* ThRb4O4 (C2/m): r²SCAN shifted to the HSE06 gap real part of the refractive index at 589 nm with the electric field 3° off the a axis 1.83, b-axis refractive index at 589 nm 1.86, refractive index at 589 nm for light polarized nearly perpendicular to the ab plane 1.87
* In4ZnBa (Cmcm): r2SCAN plasma frequency 4.57 eV, Fermi-surface rms average of vF 7.67 ×10⁵ m/s, ρ·λ 19.2 ×10⁻¹⁶ Ω m², smallest intraband plasma frequency 3.79 eV, maximum plasma energy ħω_p 5.15 eV, resistivity–mean free path product along the best axis 15.9 ×10⁻¹⁶ Ω m²
* orthorhombic Ti3B4(001) contact on cubic YNiBi(110): r²SCAN+rVV10 with HSE06 band edges (remark: this method failed a lab check: a barrier's change between two metals on one substrate) n-type Schottky barrier 0.223 eV, p-type Schottky barrier -0.00390 eV
* Mg7Ba6H26 (Immm): r2SCAN ⟨q_Bader⟩(Ba) 1.45 e, ⟨q_Bader⟩(Mg) 1.66 e, ⟨q_Bader⟩(H) -0.78 e
* PtAgIn4 (P4/mmm): r2SCAN electric field gradient Vzz at Ag -0.71 ×10²¹ V/m², EFG asymmetry (Ag) 0.00, electric field gradient Vzz at In -5.17 ×10²¹ V/m², EFG asymmetry (In) 0.96, magnitude of the In quadrupole coupling constant 96.4 MHz, highest nuclear quadrupole resonance frequency of indium 14.8 MHz
* SrRhP2O8 (C2/m): r2SCAN occupation n_4d per Rh atom 6.9, centre of gravity of the occupied Rh 4d states with respect to the top of the valence band -3.20 eV, occupation n_3p per P atom 1.0, centre of gravity of the occupied P 3p states with respect to the top of the valence band -5.83 eV, occupation n_2p per O atom 5.0, centre of gravity of the occupied O 2p states with respect to the top of the valence band -3.75 eV
* titanium dioxide (100) (P4_2/mnm) covered by trirutile magnesium tantalate (100): r²SCAN+rVV10 with HSE06 band edges VBM of MgTa2O6 relative to TiO2 -0.308 eV, CBM of MgTa2O6 relative to TiO2 0.761 eV
* Np2AcCs3Te6 (C2/m): r²SCAN+rVV10 valence band effective density of states Nv at 300 K 1.5e+19 cm⁻³, E(VB) − E(VB−1) in the spin channel of the valence-band maximum 0.08 eV, magnitude of the VBM offset between spin channels 0.92 eV
* Ag2La3N (Cmmm): r2SCAN calculated electronic band gap 0.00 eV
* WCoPt2 (I4/mmm), spins alternating (001) planes: r2SCAN (remark: doubtful: it includes the strain energy of another functional's geometry) total energy with respect to the ferromagnetically initialised solution 42.92 meV per Co atom
* BaN2H14B2 (Pnc2): r²SCAN+rVV10 and r²SCAN wavenumber ν̃ of the most intense IR line 2389 cm⁻¹, integrated molar absorption coefficient of the strongest IR band 416 km/mol, infrared intensity sum 5089 km/mol, maximum polar-mode LO frequency ωLO 3544 cm⁻¹
* zinc-blende BAs, migration of the K interstitial, singly positive: RPA+ on HSE06's orbitals (remark: this method missed its lab check) 3D migration barrier 1.32 eV
* Zn2(O2)(SeO4)2 (P21/c): r2SCAN shear modulus G 10.8 GPa, Young's modulus (Y) 27.7 GPa, Poisson's ratio (μ) 0.29, density ρ 3.66 g cm⁻³, hydrostatic bulk modulus 20.4 GPa, elastic anisotropy index Aᵁ 1.1
* TiSr2O3F2 (P4/nmm): GW (G₀W₀@r²SCAN) calculated smallest direct band-gap energy Eg,dir 5.40 eV, Z(VBM) 0.75, CBM quasiparticle weight Z 0.76, calculated SOC-corrected band gap 4.66 eV, calculated minimum vertical band gap in the presence of SOC 5.38 eV; vs measured: band gap = 3.36 eV (powder, 295 K, diffuse reflectance)
* Pu2NpRb2S6 (C2/m): r²SCAN+rVV10 occupation n_4p per Rb atom 6.0, centre of gravity of the occupied Rb 4p states with respect to the top of the valence band -11.26 eV, occupation n_6d per Np atom 2.2, occupation n_5f per Np atom 3.9, centre of gravity of the occupied Np 5f states with respect to the top of the valence band -1.23 eV, occupation n_6d per Pu atom 2.0
* RbIO3 (R3m): r²SCAN+D4 static dielectric constant 7.4
* In12RhLa4 (Im-3m): r2SCAN phonon energy at 50% accumulation of the 77 K electrical resistivity 11 meV
* BaAuNaTeSe (P2), -1.6% uniaxial strain along [010]: PBEsol softest optical mode frequency at q = 0 (negative if unstable) 35.67 cm⁻¹, mean electronic dielectric constant ε∞ 6.309, n_avg (long-wavelength limit, mean over directions) 2.512
* Cu6I5Cl (P3m1): r²SCAN+rVV10 mean Bader basin volume V_Bader of Cu 14.2 Å³, mean Bader basin volume V_Bader of I 37.3 Å³, mean Bader basin volume V_Bader of Cl 27.7 Å³
* V8W (I4/mmm): r2SCAN density ρ 7.98 g cm⁻³
* ordered MgSn0.5Si0.5P2 (I-4), hole carriers: r²SCAN + SOC Seebeck coefficient (1e+18 cm⁻³ doping, 900 K) 778 μV K⁻¹, Seebeck coefficient (1e+19 cm⁻³ doping, 900 K) 580 μV K⁻¹, Seebeck coefficient (1e+20 cm⁻³ doping, 900 K) 383 μV K⁻¹, Seebeck coefficient (1e+21 cm⁻³ doping, 900 K) 193 μV K⁻¹
* IrWNbTi (F-43m): r2SCAN ⟨q_Bader⟩(Ti) 1.42 e, ⟨q_Bader⟩(Nb) 1.11 e, ⟨q_Bader⟩(W) -0.63 e, ⟨q_Bader⟩(Ir) -1.90 e
* TiVHf2N4 (Pmm2): PBEsol softest optical mode frequency at q = 0 (negative if unstable) 124.4 cm⁻¹
* Cu2Y3Si4 (C2/m): r2SCAN elastic constant C44 81.3 GPa, elastic constant C55 70.6 GPa, elastic constant C66 78.4 GPa, elastic constant C15 -21.9 GPa, elastic constant C25 -4.0 GPa, elastic constant C35 -24.7 GPa